Calculated properties

Task: estimate the DFT (r2SCAN) result for monoclinic magnesium zirconium phosphide MgZr5P6 (C2/m).
Answer: CIE 1976 lightness 67, color coordinate a* -2, b* value -1 and colour coordinate C* (CIELAB) 2

Q: What does DFT (r2SCAN) give for orthorhombic manganese palladium arsenide Mn2Pd5As (Pbam)?
A: The occupation n_4p per As atom is 3.6 and the band center ε_4p − E_F of occupied As states is -4.95 eV.

Q: What does r2SCAN+U give for monoclinic sodium iron tin oxide Na2FeSnO4 (P2/m)?
A: The convex hull distance ΔE_hull is 9 meV atom⁻¹, the ρ_calc is 5.07 g/cm³ and the formation energy E_f calculated with spin–orbit coupling (SOC) is -1.848 eV/atom.

Task: estimate the DFT (r2SCAN) result for tetragonal magnesium vanadium germanide MgVGe (P4/nmm).
Answer: absorption cross section per particle volume (C_abs/V) for a small sphere immersed in water, 400 to 700 nm 11 μm²/μm³ and absorption cross section per particle volume (C_abs/V) for a small sphere immersed in water, 700 to 1350 nm 3.9 μm²/μm³

Q: What does r2SCAN+rVV10 and r2SCAN give for monoclinic Ag2TeSeS2 (Cc)?
A: The C11 is 51.5 GPa, the C12 is 31.1 GPa, the C13 is 14.9 GPa, the C22 is 69.2 GPa, the C23 is 22.7 GPa and the C33 is 33.1 GPa.

Q: What does r2SCAN shifted to the HSE06 gap give for AgBS4O14 (P21/c)?
A: The threshold energy for direct absorption of 1 per micrometer is 6.68 eV, the calculated absorption onset relative to the band gap is 0.75 eV, the threshold energy for direct absorption of 10 per micrometer is 7.63 eV, the absorption coefficient at 589 nm from direct transitions is 0.00 per μm and the photovoltaic efficiency limit of a 0.5 μm film from direct optical transitions is 0.0 %.

Q: What does r2SCAN+rVV10 shifted to the HSE06 gap give for monoclinic BiAs3S6 (P21/m)?
A: The principal refractive index at 589 nm (axis inclined 17° to c) is 3.63, the refractive index at 589 nm for light polarized at 36° to a is 4.52 and the n (E ∥ b, λ = 589 nm) is 5.17.

Task: estimate the r2SCAN+U result for monoclinic potassium lead uranium chloride K2PbUCl8 (P2/m).
Answer: calculated lowest direct bandgap 1.56 eV and calculated band-gap energy (incl. SOC) 1.52 eV

Task: estimate the DFT (r2SCAN) result for rhombohedral cesium gadolinium oxide CsGdO2 (R-3m).
Answer: total magnetic moment per atom 0.00 Bohr magnetons per atom

Q: What does DFT (r2SCAN) give for tetragonal calcium zinc arsenide CaZnAs2 (P4/nmm)?
A: The heat of formation is -0.77 eV/atom.

Task: estimate the r2SCAN+DMFT at 600 K with a fixed double counting result for D019 Ti3Al.
Answer: magnetic-ion contribution to the states at the poorer edge of the DMFT gap (0 if there is no gap or a wide band sets it) 0.00 %

Q: What does r2SCAN+rVV10 give for CaMgIn2Cl6 (R-3)?
A: The convex hull distance ΔE_hull is 24 meV atom⁻¹, the cohesive energy (E_coh) is 3.61 eV/atom and the ρ_calc is 3.18 g/cm³.

Task: estimate the DFT (r2SCAN) result for orthorhombic iridium germanide Ir3Ge4 (Pnma).
Answer: total DOS at the Fermi energy calculated with SOC 0.13 per eV per atom

Q: What does hybrid DFT (HSE06) give for a neutral zinc-on-yttrium antisite defect (Zn(Y)) in trigonal Mg3Y3AgZn2 intermetallic (P31m) (27-atom supercell, referenced to the pure elements) (remark: doubtful: it includes the strain energy of another functional's geometry)?
A: The defect formation energy is 1.45 eV.

Q: What does r2SCAN+rVV10 give for monoclinic potassium thallium zinc chloride KTlZn2Cl8 (C2/m)?
A: The average Bader volume per K atom is 22.4 Å³, the average Bader volume per Tl atom is 17.7 Å³, the average Bader volume per Zn atom is 12.7 Å³ and the average Bader volume per Cl atom is 30.8 Å³.

Task: estimate the DFT (r2SCAN) result for tetragonal Li2ZnGeSe4 (I-4).
Answer: mean atomic volume 23.4 Å3/atom
Measurements on Li2ZnGeSe4 (Pc) find a volume of 23.15 Å³/atom (296 K, diffraction).

Q: What does DFT (r2SCAN) give for tetragonal Nb3Cr2 intermetallic (P4/mmm)?
A: The heat of formation is 0.16 eV/atom.

Q: What does r2SCAN+rVV10 with HSE06 band edges give for a lithium-on-magnesium substitution (Li(Mg)) in monoclinic Mg3Se2S (Cc) (4a site (0.02, 0.42, 0.01), most favorable growth conditions for the defect) (remark: further charges may be stable)?
A: The charge-state 0 formation energy (E_F at the VB maximum) is 0.95 eV and the charge-state -1 formation energy (E_F at the VB maximum) is 2.28 eV.

Q: What does r2SCAN+rVV10 give for orthorhombic potassium copper magnesium bromide K2CuMgBr5 (Cmc21)?
A: The convex hull distance ΔE_hull is 18 meV atom⁻¹, the cohesive energy (E_coh) is 3.21 eV/atom and the ρ_calc is 3.75 g/cm³.

Q: What does DFT (r2SCAN) give for trigonal CaCO3 (P321)?
A: The calcium phonon band centre is 215 1/cm, the carbon phonon band centre is 1010 1/cm and the oxygen phonon band centre is 495 1/cm.

Task: estimate the PET-MAD-S 1.6 (machine-learned potential) result for the (001) surface plane of monoclinic calcium niobium nitride Ca2NbN3 (C2/c) (10.5-Å-thick slab).
Answer: surface energy 1.56 J m-2

Q: What does DFT (r2SCAN) give for orthorhombic sodium calcium tantalum oxide Na3Ca2TaO6 (Fddd)?
A: The electron effective mass is 1.20 m₀.

Q: What does DFT (r2SCAN) give for rhombohedral silver scandium titanium selenide Ag3Sc3TiSe8 (R-3m)?
A: The V_zz at the Ag nucleus is -2.06 ×10²¹ V/m², the electric field gradient asymmetry η at the silver nucleus is 0.34, the V_zz at the Sc nucleus is 0.156 ×10²¹ V/m², the electric field gradient asymmetry η at the scandium nucleus is 0.69, the abs(C_Q) for Sc is 0.832 MHz and the highest nuclear quadrupole resonance frequency of scandium is 0.169 MHz.

Task: estimate the r2SCAN with HSE06 band edges result for a fluorine-on-oxygen substitution (F(O)) in orthorhombic BiB3O6 (Wyckoff position 4a (0.21, 0.31, 0.54)) (remark: further charges may be stable).
Answer: unpaired electron number in the q = +1 state 0.00 and unpaired electron number in the q = 0 state 1